DFT results

Formula & Symmetry & Case & Functional & Remark & Result & expt. \\
\hline
CdHgTeS(11-20) slab & #160 & CdHgTeS-terminated, with CdHgTeS beneath & r²SCAN+rVV10 & - & tensile surface stress τ averaged over in-plane directions 0.5 N/m & - \\
Ac2ONI & #119 & - & r²SCAN+rVV10 & - & E above hull 0.0 meV per atom; cohesive energy 5.81 eV/atom; crystallographic density D_x 7.70 g/cm3; spin-orbit-corrected formation energy per atom -2.445 eV/atom & - \\
SnTi4Se8 & #166 & - & r²SCAN & - & second-order elastic constant C11 103 GPa; second-order elastic constant C12 20.7 GPa; second-order elastic constant C13 18.4 GPa; second-order elastic constant C33 46.5 GPa; second-order elastic constant C44 21.2 GPa; second-order elastic constant C14 -8.9 GPa & - \\
SrGeRuO5 & #15 & - & r²SCAN & - & calculated direct band gap 0.48 eV & - \\
I4/mmm In(101) on F-43m GaSb(110), fit 3 & - & - & r²SCAN+rVV10 with HSE06 band edges & this method failed a lab check: a barrier's change between two metals on one substrate & φ_Bn 0.555 eV; φ_Bp 0.0598 eV & In on GaSb: Schottky barrier for electrons = 0.6 eV (300 K, n-type, highest reported value) \\
CoNiCu4Al4 & Cm & - & vdW-DF3-opt1 & - & calculated band-gap energy 0.00 eV & - \\
SnNi3La2 & #187 & - & SevenNet-l3i5 (machine-learned potential) & - & lowest zone-center optical phonon frequency (negative if imaginary) 61.13 cm⁻¹ & - \\
ZnCd4S4Te & #119 & - & r²SCAN+SOC & - & hole effective mass m_h* harmonically averaged over directions 0.335 m0 & - \\
CrAs2 & P63/mmc & - & r²SCAN & - & lowest zone-center optical phonon frequency (negative if imaginary) 70.57 cm⁻¹ & - \\
Fe2Co3 & I4/mmm & pH: 7 & a Pourbaix diagram (r²SCAN, with tabulated energies of ions and oxides) & - & energy above the Pourbaix hull at pH = 7 and E = 1.23 V 3.03 eV/atom; dissolved plus gaseous atom fraction on an O- and H-free basis (pH = 7, E = 1.23 V) 0.00 %; Pilling–Bedworth ratio for the O-containing solids formed at pH 7 and 1.23 V 2.5 & - \\
HgSbTeI(010) slab & #8 & 8.5 Å film & revTPSS & doubtful: it includes the strain energy of another functional's geometry & E_surf 0.23 J m-2 & - \\
V2WO8 & Cm & - & r²SCAN+rVV10 & - & formation energy from the elements -2.42 eV/atom & - \\
C4H10N2O10Zn & #15 & - & r²SCAN+rVV10 & - & rms displacement of O along the a axis at 298 K 0.163 Å; rms displacement u_rms of O along [010] at T = 298 K 0.191 Å; square root of the c-axis mean-square displacement (MSD) of O at 298 K 0.170 Å & - \\
VKP2O7 & #14 & - & r²SCAN+U & - & modulus of the vanadium nuclear quadrupole coupling e²Qq/h 11.0 MHz; highest-frequency V NQR line 2.36 MHz & - \\
Fr2TlScBr6 & Fm-3m & - & HSE & - & calculated band-gap energy 3.96 eV & - \\
α-Al2O3 & R-3c & C on Al's site next to a vacancy of Al & r²SCAN & the host may rearrange around C_Al–v_Al(-7); C_Al–v_Al(-7) may not be converged & metastable E(6−/7−) - E_VBM 6.16 eV & - \\